Computed values

body-centered tetragonal In by DFT-PBE → volume per atom 27.5 Å³ per atom; vs expt.: volume 26.02 Å³/atom (diffraction)
antiperovskite Sc$_3$AlC by optB88-vdW → volume per atom 18.2 Å³ per atom